Simulation summary

formula	symmetry	functional	result	measured
TaO₂I	Cmcm	r²SCAN+rVV10	lowest optical vibration 37 cm⁻¹; highest vibration at Γ, with the longitudinal shift 806 cm⁻¹; total width of the hyperbolic ranges 523 cm⁻¹	-
Cd₂P₃Cl	C2/c	r²SCANh	calculated band gap 2.00 eV	band gap = 1.87 eV (powder)
K₂NbSbO₆	Fm3̄m	r2SCAN	electronic permittivity 4.48; lowest optical vibration at Γ 155 cm⁻¹; highest vibration at Γ, with the longitudinal shift 864 cm⁻¹; mean frequency of the polar vibrations 271 cm⁻¹	-
sodium tin phosphide NaSnP	P6₃mc	optB86b-vdW	density 3.76 g/cm³; energy above competing phases -38 meV/atom	-